Simulation summary

- C4H6MnO5 [Pna21]: HSE06 max. abs. magnetic moment per Mn atom (within atomic spheres) 4.22 μB
- perovskite CdVO3: HSE06 max. abs. magnetic moment per V atom (within atomic spheres) 0.78 μB
- T′-Nd2CuO4 [I4/mmm]: HSE06 (remark: 4f moments left out) max. abs. magnetic moment per Cu atom (within atomic spheres) 0.66 μB [experiment: ordered moment = 0.46 μB (for Cu, neutron scattering)]
- α-nickel(II) molybdate [C2/m, no. 12]: HSE06 max. abs. magnetic moment per Ni atom (within atomic spheres) 1.71 μB [experiment: ordered moment = 1.45 μB (for Ni, 1.5 K, neutron powder diffraction)]
- Tl2WOCl5 [I4mm, no. 107]: HSE06 max. abs. magnetic moment per W atom (within atomic spheres) 0.31 μB
- cobalt palladium telluride CoPd2Te2 [Ibam, no. 72]: HSE06 max. abs. magnetic moment per Co atom (within atomic spheres) 1.70 μB
- PaOBr [R-3m, no. 166]: HSE06 max. abs. magnetic moment per Pa atom (within atomic spheres) 0.79 μB
- RbAgCoBr4 [P21/m]: HSE06 max. abs. magnetic moment per Co atom (within atomic spheres) 2.59 μB
- indium chromium fluoride InCrF4 [C2/c, no. 15]: HSE06 max. abs. magnetic moment per Cr atom (within atomic spheres) 2.41 μB
- CdMn2TiO6 [R3]: HSE06 max. abs. magnetic moment per Mn atom (within atomic spheres) 4.13 μB
- silver zinc gold fluoride Ag2ZnAuF6 [P-1, no. 2]: HSE06 max. abs. magnetic moment per Au atom (within atomic spheres) 0.56 μB
- MgV4O10·4H2O [P-1]: HSE06 max. abs. magnetic moment per V atom (within atomic spheres) 0.69 μB
- Sr2PrCu2GaO7 [Ima2]: HSE06 (remark: 4f moments left out) max. abs. magnetic moment per Cu atom (within atomic spheres) 0.68 μB
- rubidium lithium copper chloride Rb3LiCu2Cl8 [C2/m, no. 12]: HSE06 max. abs. magnetic moment per Cu atom (within atomic spheres) 0.69 μB
- SnNb3(PO4)6 [R3, no. 146]: HSE06 max. abs. magnetic moment per Nb atom (within atomic spheres) 0.48 μB
- Zn5MnO4(BO3)2 [Pmc2_1, no. 26]: HSE06 max. abs. magnetic moment per Mn atom (within atomic spheres) 2.94 μB
- sodium bismuth cobalt chloride NaBiCoCl6 [P-31c, no. 163]: HSE06 max. abs. magnetic moment per Co atom (within atomic spheres) 2.70 μB
- Fe5Ge3O12 [Fdd2, no. 43]: HSE06 max. abs. magnetic moment per Fe atom (within atomic spheres) 4.01 μB, max. abs. magnetic moment per O atom (within atomic spheres) 0.13 μB
- BiCrGeO6 [P4_2nm, no. 102]: HSE06 max. abs. magnetic moment per Cr atom (within atomic spheres) 2.44 μB
- Ag3SbF12 [P-1]: HSE06 max. abs. magnetic moment per Ag atom (within atomic spheres) 0.58 μB
- K2PbNi(NO2)6 [Fm-3]: HSE06 max. abs. magnetic moment per Ni atom (within atomic spheres) 1.63 μB
- potassium copper cobalt fluoride K2Cu3CoF12 [P-1, no. 2]: HSE06 max. abs. magnetic moment per Co atom (within atomic spheres) 3.11 μB, max. abs. magnetic moment per Cu atom (within atomic spheres) 1.25 μB, max. abs. magnetic moment per F atom (within atomic spheres) 0.17 μB
- thallium titanium chloride Tl3TiCl6 [P2_1/c, no. 14]: HSE06 max. abs. magnetic moment per Ti atom (within atomic spheres) 0.82 μB
- calcium lanthanum manganese oxide CaLa2MnO6 [R-3, no. 148]: HSE06 max. abs. magnetic moment per Mn atom (within atomic spheres) 2.63 μB